Computed values

monoclinic PdSCl in #12 was studied in r2SCAN+rVV10, where its volume equals 20.8 Å³/atom.

cubic Sc3InC in #221 (lattice parameters set to Ti3InC values) was studied in PBEsol+SOC, where its calculated band gap equals 0.00 eV.

Within r2SCANh, triclinic NbMoO5(OH) in #1 is found to have a formation energy of -2.18 eV/atom.

rhombohedral ScZrN2 in #166 was studied in r²SCAN, where its phonon-limited resistivity at 300 K along the best direction in r2SCAN equals 13.16 μΩ cm, its ratio of the highest to the lowest resistivity by direction in r2SCAN equals 1.07, its phonon-limited resistivity at 77 K by Ziman's formula equals 0.74 μΩ cm, its rise of the phonon-limited resistivity with temperature at 300 K in r2SCAN equals 0.48 % per K, its Drude lifetime of the electrons at 300 K in r2SCAN equals 8.5 fs and its plasma energy in r2SCAN equals 6.55 eV.

hexagonal LaHS in #194 was studied in HSEsol, where its magnetic moment equals 0.00 μB/atom.

monoclinic Ag2S4O13 in #5 was studied in r2SCAN+rVV10, where its energy above competing phases equals 32 meV/atom.

Within r²SCAN, cubic Rb2MgF4 in #227 is found to have a formation energy of -3.20 eV/atom.

Within LDA, a two-dimensional (2D) nanosheet of monoclinic SnPtS2Se2 in #10 (1L nanosheet) is found to have a cleavage energy of 0.29 J/m2.

cubic TaPtIn in #216 was studied in r²SCAN, where its volume equals 20.1 Å³/atom.

Mn3Cr2Se6 in R-3 was studied in r²SCAN, where its volume equals 20.1 Å³/atom.

Within PBE+D3(BJ), cubic ordered Na0.75Li0.25Br in #221 is found to have a hole mass (harmonic mean over directions) of 0.943 m_e.

PtUO4 in C2/m (temperature: 600) was studied in scattering in proportion to the density of states in r2SCAN with spin-orbit coupling, where its Seebeck coefficient without doping at 600 K, with scattering in proportion to the density of states equals 544 μV/K.

A neutral Ge vacancy (4-fold site) in gamma-Ge3N4 in Fd-3m (28-atom cell) was studied in GLLB-SC, where its calculated widest gap near the Fermi level equals 1.255 eV and its calculated gap between filled and empty levels equals 1.032 eV.

monoclinic ThCH in #12 was studied in r²SCAN, where its density equals 9.16 g/cm³, its cohesive energy equals 5.84 eV/atom and its states at Fermi level equals 0.30 per eV per atom.

CsTlTe in Pnma was studied in PBE, where its density equals 5.65 g/cm³, its energy above competing phases equals -49 meV/atom and its cohesive energy equals 2.43 eV/atom.

trigonal ordered CuIn0.5Ga0.5O2 in #164 ([11-20], [1-100] shear strain component = +1.5%) was studied in PBEsol, where its calculated smallest direct gap equals 0.975 eV.

Within r2SCAN+rVV10, cubic CuCo2S4 (copper cobalt sulfide) in #227 is found to have a volume of 14.8 Å³/atom. Measurements on it find a volume of 15.14 Å³/atom (diffraction).

Na2LiVO4 in I-42m was studied in HSE06, where its calculated band gap equals 5.43 eV.

Within r²SCAN, rhombohedral Ba2MnTiO6 in #166 is found to have a magnetic moment of 0.00 μB/atom.

Within HSE06, orthorhombic HAsO2 (metaarsenous acid) in #29 is found to have a calculated least direct gap of 5.04 eV.

Within optB86b-vdW, trigonal Ge2Sb2Se3S2 in #164 is found to have a density of 5.30 g/cm³ and an energy above competing phases of 42 meV/atom.

rhombohedral Sc4YAl2N7 in #160 was studied in PET-OMat-S+D3(BJ) (machine-learned potential), where its bulk modulus equals 205 GPa.

Within r²SCAN, cubic LaAuSn in #216 (spin polarisation off) is found to have a bulk modulus of 75 GPa.

tetragonal HgMgBi in #129 was studied in SevenNet-0 (machine-learned potential), where its shear modulus (Hill average) equals 5.37 GPa, its Young's modulus (Hill average) equals 15.37 GPa, its elastic constant C11 equals 47.83 GPa, its elastic constant C12 equals 24.63 GPa, its elastic constant C13 equals 37.78 GPa and its elastic constant C33 equals 56.57 GPa.

Within r2SCAN+rVV10, monoclinic Be3HCl5 in #9 is found to have a calculated band gap of 7.13 eV.

Within r²SCAN, ZnGa2Se4 in P-42c is found to have a volume of 24.2 Å³/atom.

Within r²SCAN, KNa2Mg2Sb4 in P4/nmm is found to have a least plasma energy over polarisations of 0.03 eV, a share of sunlight that a flat surface absorbs of 46 %, a plasmonic quality −ε1/ε2 at 555 nm of 0.00, a reflectance at 555 nm of 44 % and a contrast of the reflectance between polarisations at 555 nm of 31 points.

Within r²SCAN, orthorhombic TiIrP in #62 is found to have a formation energy of -1.13 eV/atom.

Within r2SCAN+U, rhombohedral GaCrF6 in #148 is found to have a density of 4.21 g/cm³ and an energy above competing phases of 1 meV/atom.

CsK2Bi in Fm-3m was studied in AM05, where its formation energy equals -0.48 eV/atom.

Ni3PtB in Pm-3m was studied in r²SCAN, where its largest atomic moment equals 0.23 μB, its magnetisation equals 0.18 T, its size of the spin polarisation at Fermi level equals 18 % and its lead of parallel spins over the best other order equals 2.1 meV per magnetic atom.

Within r2SCAN+rVV10, triclinic Cd2Mn5Fe2S10 in #1 is found to have a calculated band gap of 0.96 eV.